Crystal, Symmetry, Case, Method, Calculated lowest direct bandgap [eV], experimental value
B1 OSr, -, under 12 GPa pressure, GW (G0W0 from PBE), 4.840, "OSr (NaCl structure, Fm-3m) at ambient pressure: smallest direct gap 5.79 eV (2 K, at X)"
orthorhombic ordered BaZr0.5Ti0.5O3, "Amm2, No. 38", -0.5% uniaxial deformation along [100], DFT-LDA, 3.103, -
tetragonal BaO2, "I4/mmm, No. 139", applied [110]–[001] shear of +3%, HSE06@PBE, 3.950, -
Li3Sb, Fm-3m, -1.6% biaxial strain in the (001) plane, MS2, 2.802, "Li3Sb (Fm-3m): smallest direct gap 3.1 eV (film, optical)"
beta-cristobalite O2Si, "I-42d, No. 122", "(001) biaxial strain, ε = +1%", GW (G0W0 from PBEsol), 8.953, "unstrained O2Si (P42/mnm): optical gap 8.75 eV (single crystal, 290 K, optical absorption threshold)"
orthorhombic BN, "Fmm2, No. 42", "two-dimensional structure, layer count 4", HSE06@PBE, 5.435, "BN (hexagonal (h-BN), P63/mmc): smallest direct gap 6.4 eV (film, 300 K, photocurrent spectroscopy)"
antifluorite Na2Te, -, -, GW (G0W0 from PBE), 3.488, -
zinc blende OZn, -, "(001) biaxial strain, ε = +1.5%", GW (G0W0 from PBE), 1.707, "unstrained OZn (zinc blende, F-43m): band gap 3.27 eV"